DFT results

formula	symmetry	system	theory	result	experiment
NbW2CN2	Amm2	-	r2SCAN meta-GGA	length of lattice vector a 2.846 Å; unit-cell parameter b 2.917 Å; length of lattice vector c 15.16 Å	-
Sn₃La₄	I4̄3d	-	r2SCAN meta-GGA	length of lattice vector a 9.847 Å	-
PrRbS₂	R3̄m	+0.75% biaxial strain in the (0001) plane	DFT (PBEsol)	length of lattice vector a 4.180 Å	unstrained PrRbS2 (R-3m): a = 4.221, c = 22.897 Å
Mg2CdSe3	Cc	As substituting for Se (site 3 of 3), 16.7% As	r2SCAN meta-GGA	length of lattice vector a 7.489 Å; relative change in mean atomic volume 0.476 %	-
C₂₈H₂₀N₂O₂S₂	P2₁/c	at 2 GPa	r2SCAN+D3(BJ)	length of lattice vector a 5.333 Å; unit-cell parameter b 11.03 Å; length of lattice vector c 16.48 Å; theoretical density 1.680 g/cm^3; average distance from each atom to its closest neighbor 1.171 Å; minimum distance from C to its nearest neighbors 1.076 Å	C28H20N2O2S2 (P21/c): a = 5.572 Å (single crystal, 123 K, single-crystal X-ray diffraction, on the paper's own axes)
ZrTe	I4₁md	-	r2SCAN meta-GGA	length of lattice vector a 3.830 Å; length of lattice vector c 13.27 Å; theoretical density 7.467 g/cm^3; average distance from each atom to its closest neighbor 2.925 Å; min. NN distance for Zr 2.925 Å	-
KH	Fm3̄m	-	DFT (PBE)	length of lattice vector a 5.697 Å	a = 5.71 Å (powder, 300 K)
CuPd₃O₆	Cmmm	-	r2SCAN meta-GGA	length of lattice vector a 7.179 Å; unit-cell parameter b 9.931 Å; length of lattice vector c 3.080 Å	-